DFT results

Calculations on cubic Rb3Bi (space group Fm-3m) with r²SCAN+rVV10 yield a volume of 44.0 Å³ per atom.
Calculations on potassium barium cobalt oxide (KBaCo2O4) (space group I-4) with r²SCAN+U yield a volume of 15.1 Å³ per atom.
Calculations on lanthanum nitride (La2N) (space group R-3m) with r2SCAN yield a volume of 26.6 Å³ per atom.
Calculations on AuCu3-type LuGa3 with PBE yield a volume of 18.7 Å³ per atom. In experiments on it, the volume is 18.11 Å³/atom (diffraction).
With r²SCAN+rVV10, we obtain for cesium copper sulfide (CsCu3S4) (space group P6/mmm) a volume of 24.0 Å³ per atom.
With PBE+U, we obtain for MnV2O5 (space group Cc) a volume of 10.9 Å³ per atom.
Calculations on rubidium zirconium selenide (Rb2ZrSe3) (space group Cmcm) with PBE yield a volume of 35.9 Å³ per atom.
Calculations on lithium cadmium oxide (LiCdO) (space group R-3m) with HSE06 yield a volume of 15.1 Å³ per atom.